First-principles data

[r2SCAN] GeSi₃ (P-4m2): position of the strongest Raman peak = 495 cm^-1, strongest Raman peak area as % of total spectral area = 30, Raman efficiency (strongest line) = 2700 ×10⁻⁹ per cm per sr, Raman efficiency summed over all modes = 9200 ×10⁻⁹ per cm per sr, mean optical dielectric constant = 12.33
[r²SCAN+rVV10 and r²SCAN] Au₂CaGeSe₂S₂ (C2): position of the strongest Raman peak = 238 cm^-1, strongest Raman peak area as % of total spectral area = 37, Raman efficiency (strongest line) = 3500 ×10⁻⁹ per cm per sr, Raman efficiency summed over all modes = 9500 ×10⁻⁹ per cm per sr, mean optical dielectric constant = 6.69
[r2SCAN] Ge₃Si₁₃ (P1): position of the strongest Raman peak = 504 cm^-1, strongest Raman peak area as % of total spectral area = 17, Raman efficiency (strongest line) = 1400 ×10⁻⁹ per cm per sr, Raman efficiency summed over all modes = 8300 ×10⁻⁹ per cm per sr, mean optical dielectric constant = 12.21
[r2SCAN] Na6PbO5 (I4mm): position of the strongest Raman peak = 554 cm^-1, strongest Raman peak area as % of total spectral area = 42, Raman efficiency (strongest line) = 200 ×10⁻⁹ per cm per sr, Raman efficiency summed over all modes = 480 ×10⁻⁹ per cm per sr, mean optical dielectric constant = 3.31
[r2SCAN] ZnHgS₂ (P-4m2): position of the strongest Raman peak = 301 cm^-1, strongest Raman peak area as % of total spectral area = 57, Raman efficiency (strongest line) = 870 ×10⁻⁹ per cm per sr, Raman efficiency summed over all modes = 1500 ×10⁻⁹ per cm per sr, mean optical dielectric constant = 7.10
[r2SCAN] TiZrPb₂O₆ (R3m): position of the strongest Raman peak = 253 cm^-1, strongest Raman peak area as % of total spectral area = 23, Raman efficiency (strongest line) = 550 ×10⁻⁹ per cm per sr, Raman efficiency summed over all modes = 2400 ×10⁻⁹ per cm per sr, mean optical dielectric constant = 6.11; vs experimental value: PbZr0.5Ti0.5O3 (perovskite, P4mm): electronic permittivity 5.64 (film, spectroscopic ellipsometry)